According to DD-r2SCANH with spin-orbit coupling, Cs2Ga2O(AsO4)2 (space group P-1) has a bandgap difference (lowest direct − fundamental, DD-r2SCANH) of 0.02 eV.

Measurements on BiNbO4 (P-1) find a band gap of 3.36 eV (powder, diffuse reflectance). At the DD-RSH-CAM with spin-orbit coupling level, BiNbO4 (space group P-1) shows a theoretical E_gap of 4.29 eV.

At the r2SCAN level, Ga2Al2Sn (space group P4/mbm) shows a 450 nm reflectance of 90 %, a 550 nm reflectance of 91 %, a 633 nm reflectance of 92 % and a 650 nm reflectance of 92 %.

At the r2SCAN + SOC level, CsH2AsO4 (space group Fdd2) shows a valence-band spin-splitting energy of 0.00 meV and a conduction-band spin splitting Δc of 0.00 meV.

According to r2SCAN, SnSi(PO4)2 (space group C2/m) has a distance to the convex hull of 48 meV atom⁻¹, an energy of cohesion of 5.44 eV/atom, a ρ of 3.98 g/cm3 and an energy of formation including the spin-orbit interaction of -2.320 eV/atom.

At the r2SCAN level, La2Co2In2C (space group C2/m) shows a La 5d orbital occupancy per atom of 2.1, a band center ε_5d − EF of occupied La states of -2.18 eV, a La 4f orbital occupancy per atom of 0.2, a band center ε_4f − EF of occupied La states of -1.56 eV, a Co 3d orbital occupancy per atom of 7.8 and a band center ε_3d − EF of occupied Co states of -1.74 eV.

According to r2SCAN, TiTaFe2 (space group P4/mmm) has a Ti atomic magnetic moment μ(Ti) of -0.67 μ_B, a Ta atomic magnetic moment μ(Ta) of -0.38 μ_B and a Fe atomic magnetic moment μ(Fe) of 1.41 μ_B.

According to r2SCAN+rVV10, the hexagonal Yb3Si5(10-10)/hexagonal cadmium selenide (10-10) interface (remark: this method failed a lab check: work of separation) has a work of separation W_sep of 1.31 J/m².

At the MACE-MPA-0 (machine-learned potential) level, a two-dimensional (2D) nanosheet of ordered Hf0.8Zr0.2Se2 (biaxial strain ε∥ = +3%) shows a strain energy per atom of 16.79 meV atom⁻¹ and a mean in-plane stress (σxx + σyy)/2 (negative in compression) of 2.025 N/m.

According to mBEEF, PdNiCuSn (space group I-4m2) (remark: doubtful: it includes the strain energy of another functional's geometry) has a ΔHf of -0.30 eV/atom.

According to r2SCAN, La2Pd9Bi (space group P4/mmm) has a plasma energy ħω_p of 3.01 eV, a Fermi velocity vF (rms) of 5.07 ×10⁵ m/s, a λ × ρ0 of 29.6 ×10⁻¹⁶ Ω m², a lowest Drude plasma frequency of 2.15 eV, a plasma frequency along the direction where it is highest of 3.35 eV and a figure of merit ρλ along the optimal transport axis of 24.3 ×10⁻¹⁶ Ω m².

At the r2SCAN level, ScMnC (space group C2/m) shows a mean Bader charge on scandium atoms of 1.54 e, a mean Bader charge on manganese atoms of 0.22 e and a mean Bader charge on carbon atoms of -1.75 e.

According to r2SCAN+rVV10 with HSE06 band edges, rhombohedral MgPdF6(0001) with a rhombohedral thallium(I) oxide (0001) overlayer has a valence band offset ΔEv (positive if lower in MgPdF6) of 2.79 eV and a conduction band offset ΔEc (positive if lower in MgPdF6) of -0.48 eV.

According to r2SCAN, MgRhGa (space group P-6m2) has a perceptual lightness L* of 80, an a* (CIELAB colour) of -2, a b* value of 1 and a CIE 1976 a,b chroma of 2.

At the r2SCAN+rVV10 level, Ni(111) on WO3(010) (monoclinic tungsten trioxide structure) shows an interlayer distance at the interface of 1.33 Å.

According to r2SCAN, TiVMnFe (space group P4mm) has a 450 nm reflectance of 49 %, a 550 nm reflectance of 50 %, a 633 nm reflectance of 50 % and a 650 nm reflectance of 51 %.